{"compound": "MgScO(BO3)", "space_group": "Pnma", "method": "a hybrid's calculation of manganese's light (HSE06 ΔSCF on r2SCAN+U's structure, scaled to measurement)", "energy of Mn²⁺'s emission [eV]": 1.87}
{"compound": "MgZn4Se5", "space_group": "I-4", "method": "a hybrid's calculation of manganese's light (HSE06 ΔSCF on r2SCAN+U's structure, scaled to measurement)", "energy of Mn²⁺'s emission [eV]": 2.185}
{"compound": "MgGeTeO6", "space_group": "P-31c", "method": "a hybrid's calculation of manganese's light (HSE06 ΔSCF on r2SCAN+U's structure, scaled to measurement)", "energy of Mn²⁺'s emission [eV]": 2.107}
{"compound": "CsMgHfF7", "space_group": "Cmcm", "method": "a hybrid's calculation of manganese's light (HSE06 ΔSCF on r2SCAN+U's structure, scaled to measurement)", "energy of Mn²⁺'s emission [eV]": 2.23}
{"compound": "Cd4Te6O13Cl6", "space_group": "P-1", "method": "a hybrid's calculation of manganese's light (HSE06 ΔSCF on r2SCAN+U's structure, scaled to measurement)", "energy of Mn²⁺'s emission [eV]": 1.943}